Simulation summary

Task: estimate the the study of a defect (r²SCAN, against HSE06's band edges) result for nitrogen incorporated on the sulfur sublattice in ordered Mg0.75Cd0.25S (No. 215).
Answer: defect formation energy for a midgap Fermi level, minimized over the allowed atomic chemical potentials 2.61 eV

Q: What does MACE-MPA-0 (machine-learned potential) give for double perovskite barium zinc tungstate (remark: without LO-TO splitting)?
A: The highest-frequency Γ mode without LO–TO splitting is 776 1/cm.
When it is measured, the highest zone-centre phonon is 822 cm⁻¹ (powder, Raman).

Q: What does r²SCAN+rVV10 give for Cs2WS4 (Pnma)?
A: The root-mean-square displacement of Cs along one axis at 0 K is 0.050 Å, the root-mean-square displacement of W along one axis at 0 K is 0.037 Å and the root-mean-square displacement of S along one axis at 0 K is 0.065 Å.

Task: estimate the HSE06+SOC result for NbAs (niobium arsenide) (No. 109).
Answer: a-axis Seebeck coefficient αa (undoped, T = 300 K) -2 μV/K, a-axis Seebeck coefficient αa (undoped, T = 600 K) 0 μV/K, a-axis Seebeck coefficient αa (undoped, T = 900 K) -1 μV/K, intrinsic Scc(300 K) 11 μV/K, intrinsic Scc(600 K) -4 μV/K and intrinsic Scc(900 K) -22 μV/K